MACE-MPA-0 (machine-learned potential) run on Cs2KVBr6 (space group Fm-3m) finished: volume = 38.2 Å³ per atom
r²SCAN run on BiIrO4 (space group C2/c) finished: volume = 12.3 Å³ per atom
r²SCAN run on YbNiIn2 (space group Cmcm), -2% uniaxial strain along [010] finished: volume = 20.5 Å³ per atom; vs observed: unstrained YbNiIn2 (Cmcm): volume = 21.08 Å³/atom (diffraction)
r²SCAN+U run on Na4Ni3MnO8 (space group C2/m) finished: volume = 9.9 Å³ per atom
r²SCAN run on NpSn3 (space group Pm-3m) finished: volume = 25.7 Å³ per atom; vs observed: volume = 24.77 Å³/atom (diffraction)
AM05 run on ScUCo3Ge (space group P63mc) finished: volume = 13.7 Å³ per atom
HISS run on Al2B2P3As (space group P3m1) finished: volume = 16.2 Å³ per atom
mBEEF run on Sc4Ga2CN (space group P-3m1) finished: volume = 16.7 Å³ per atom
SevenNet-0 (machine-learned potential) run on AgCuSn (space group P-6m2) finished: volume = 18.6 Å³ per atom
PET-MAD-S 1.6 (machine-learned potential) run on Sr4CaCdN2Bi2 (space group P4/mmm), 1/1 superlattice finished: volume = 26.2 Å³ per atom
r²SCAN run on DyCuOSe (space group P4/nmm) finished: volume = 16.3 Å³ per atom
HSE06 run on Ga2SbP (space group P-4m2) finished: volume = 24.4 Å³ per atom
SevenNet-0 (machine-learned potential) run on AlCu (space group P6/mmm), +1.2% uniaxial strain along [1-100] finished: volume = 15.5 Å³ per atom; vs observed: unstrained AlCu (C2/m): volume = 14.03 Å³/atom (diffraction)
r²SCAN+rVV10 run on Rb2Mn3S4 (space group Ibam) finished: volume = 24.0 Å³ per atom
r²SCAN+U run on layered LiFeO2 (space group R-3m) finished: volume = 9.2 Å³ per atom
r²SCAN run on HfW3O8 (space group P3m1) finished: volume = 11.5 Å³ per atom